Simulation summary

According to r2SCAN meta-GGA, SrMgGa2Al2 [P-3m1] has an absorptive part of the interband relative permittivity at 3 eV of 13 and an absorptive part of the interband relative permittivity at 5 eV of 7.2.
According to r2SCAN meta-GGA, ZrAsS [No. 71] has a number of electrons in occupied 4d states per Zr atom of 2.8, a number of electrons in occupied 4s states per As atom of 1.6, a mean energy of the filled arsenic 4s states measured from the Fermi level of -10.82 eV, a number of electrons in occupied 4p states per As atom of 3.5, a mean energy of the filled arsenic 4p states measured from the Fermi level of -2.92 eV and a number of electrons in occupied 3p states per S atom of 4.6.
According to r2SCAN meta-GGA, a (0001)-oriented FeCo2Ni2 surface [No. 166] (10.1 Å film) has an average nearest-neighbour interatomic distance of 2.452 Å, a distance between the top and bottom atomic planes of the slab of 8.115 Å and a closest atom–atom distance of 2.445 Å.
According to r2SCAN meta-GGA, Y3IrPd2Al3 [No. 189] has a mean Bader effective charge Q_B of Y of 1.66 e, a mean Bader effective charge Q_B of Ir of -4.19 e, a mean Bader effective charge Q_B of Pd of -2.09 e and a mean Bader effective charge Q_B of Al of 1.14 e.
According to derived from Berry phases under strain for piezoelectricity (r²SCAN+U, with HSE06's ε∞), MgNiP2O7 [No. 1] has a figure of merit for sensing in a substrate-clamped film of 11.3 GV/m.
According to PET-MAD-S 1.6 (machine-learned potential), K5CuSbAs [No. 160] has a V/N of 33 Å³/atom.
According to r²SCAN+rVV10, PuBrCl3 [No. 63] has a valence-band effective DOS at room temperature of 2.1e+20 cm^-3, a ΔE to next VB (same spin) of 0.00 eV and a splitting between the highest spin-up and highest spin-down valence states of 0.37 eV.
At the PET-OMat-S (machine-learned potential) level, a (100)-oriented RuRh8 surface [No. 139] (12.0 Å film) shows a surface energy of 2.4 J/m².
At the r²SCAN+U+rVV10 level, CuPO3F·2H2O [P21/c] shows an energy above the convex hull of 0.0 meV atom⁻¹ and a D_calc of 2.73 g/cm^3.
At the DFT (PBEsol) level, LaLu2Ni4Zn2 [C2/m] shows a theoretical band-gap energy of 0.0 eV.
According to HSE06 hybrid DFT, Rb2UO2Cl4·2H2O [No. 2] has a theoretical band-gap energy of 4.3 eV.
At the MACE-MPA-0 (machine-learned potential) level, HfPd4Au [F-43m] shows a K_0 of 175 GPa.
In the lab, Sc2RuIn (P4/mmm) shows a volume of 19.23 Å³/atom (293 K, diffraction). At the r2SCAN meta-GGA level, Sc2RuIn [No. 123] shows a V/N of 19 Å³/atom.
At the r²SCAN+rVV10 level, La2AsS [No. 166] (remark: metallic, and in good metals electrons carry most of the heat) shows a bulk modulus divided by modulus of rigidity of 1.74, a longitudinal sound velocity v_L of 4.87 km/s, a S-wave velocity V_S of 2.78 km/s, an average sound velocity of 3.09 km/s, a Debye temperature (Θ_D) of 305 K and a minimum phonon thermal conductivity of 0.64 W/(m K).
According to GW (G0W0 from r²SCAN), ScAsS3 [Pnma] has a theoretical smallest direct band-gap energy E_g,dir of 1.85 eV, a Z_VBM of 0.75, a Z_CBM of 0.77, a bandgap calculated with spin–orbit coupling (SOC) of 1.79 eV and a theoretical E_g^dir (with SOC) of 1.84 eV.
At the r²SCAN+U level, Sr2NiSbO6 [No. 87] shows an electron density-of-states effective mass of 5.2 mₑ, an electron effective density of states (Nc) at room temperature of 3e+20 cm^-3, a separation between the lowest conduction band and the next one of the same spin of 4.89 eV, a separation between the spin-up and spin-down conduction band minima of 1.35 eV, an effective hole mass of 0.96 mₑ and a m_h* (DOS) of 0.76 mₑ.
At the r²SCAN with HSE06 band edges level, O on N's site in GaAl3N4 [P-43m] (in the growth that favours it most) (remark: further charges may be stable) shows an E_form (E_F at midgap) of 0.18 eV.
At the r²SCAN+rVV10 with HSE06 band edges level, CdZnTe2(112) [P-4m2] [zincblende (110)] deposited on ZnTe(110) [F-43m] shows a VBO (CdZnTe2 − ZnTe) of 0.0293 eV and a CBO (CdZnTe2 − ZnTe) of -0.475 eV.
According to r²SCAN+rVV10, BaLaSe2 [No. 194] has a number of electrons in occupied 5p states per Ba atom of 6.0, a mean energy of the filled barium 5p states measured from the Fermi level of -14.45 eV, a number of electrons in occupied 5d states per La atom of 2.1, a number of electrons in occupied 4f states per La atom of 0.2, a mean energy of the filled lanthanum 4f states measured from the Fermi level of -2.86 eV and a number of electrons in occupied 4p states per Se atom of 4.9.
According to r²SCANh, TlBaTiTaO6 [No. 160] has a V/N of 13 Å³/atom.
According to r²SCAN with spin–orbit coupling, electrons in RbPaF6 [Cmme] (remark: The electrons are so heavy that they may hop rather than move in bands, which the calculation assumes) has a Seebeck coefficient at 600 K and a carrier concentration of 1e+18 cm⁻³ of -799 uV/K, a Seebeck coefficient at 600 K and a carrier concentration of 1e+19 cm⁻³ of -600 uV/K, a Seebeck coefficient at 600 K and a carrier concentration of 1e+20 cm⁻³ of -402 uV/K and a Seebeck coefficient at 600 K and a carrier concentration of 1e+21 cm⁻³ of -196 uV/K.
At the DFT (PBEsol) level, WCrPt2 [No. 65] (remark: not the ground state) shows an electronic DOS in a window of about ±0.2 eV centered on the Fermi energy of 0.919 states/eV per atom, a mean Fermi velocity ⟨v_F⟩ of 3.366 10⁵ m/s, an electron spin polarization in an energy window around E_F of 38.36 %, an isotropic shear modulus μ (Hill approximation) of 155.0 GPa, an isotropic Young's modulus in the Voigt–Reuss–Hill (VRH) scheme of 391.6 GPa and a max. atomic spin moment m_s of 1.645 μB.
At the r2SCAN meta-GGA level, Sc2MgIn9 [No. 123] shows an electronic density of states at the Fermi level N(E_F) of 0.45 per eV per atom.
At the DFT-LDA level, BaZn2Al [No. 166] shows an electronic DOS in a window of about ±0.2 eV centered on the Fermi energy of 0.638 states/eV per atom and a mean Fermi velocity ⟨v_F⟩ of 4.912 10⁵ m/s.
At the DFT (PBEsol) level, the (100) surface of ScTi2Al5 [P4/mmm] shows a surface energy of 1.8 J/m².
At the HSE06, as a correction to r²SCAN+rVV10 level, a (101)-oriented surface of PbFeO(BO3) [No. 62] shows a surface HSE06 ionisation potential (IP) of 6.88 eV and a surface hybrid-functional (HSE06) electron affinity at the most stable facet of 3.36 eV.
According to r²SCAN+U, Fe2GeO5 [No. 2] has an electron effective mass m* of 3.40 mₑ.
According to r2SCAN meta-GGA, RhPt7Bi2Sb2 [No. 139] has an E_f of -0.2 eV per atom.
According to r²SCAN+rVV10 with HSE06 band edges, S incorporated on the As sublattice (S_{As}) in Ba3As14 [No. 14] (site 4e at 0.39 0.56 0.82, in the growth that favours it most) has an E_form (E_F at midgap) of 1.55 eV.
According to DFT (PBEsol), In2SbP [No. 8] has a V/N of 30 Å³/atom.
According to r2SCAN meta-GGA, ZnAl2SnN4 [No. 121] has a harmonic mean of the directional hole effective masses of 0.484 mₑ.
According to r²SCAN+DMFT at 600 K with a fixed double counting, Nb6Mn6Ge4BSb [P-62m] (double counting: fixed, bands: r2scan, kelvin: 600) has a magnetic-ion character at the poorer band edge in DMFT, set to 0 if gapless or if a wide band determines the gap of 0.00 %.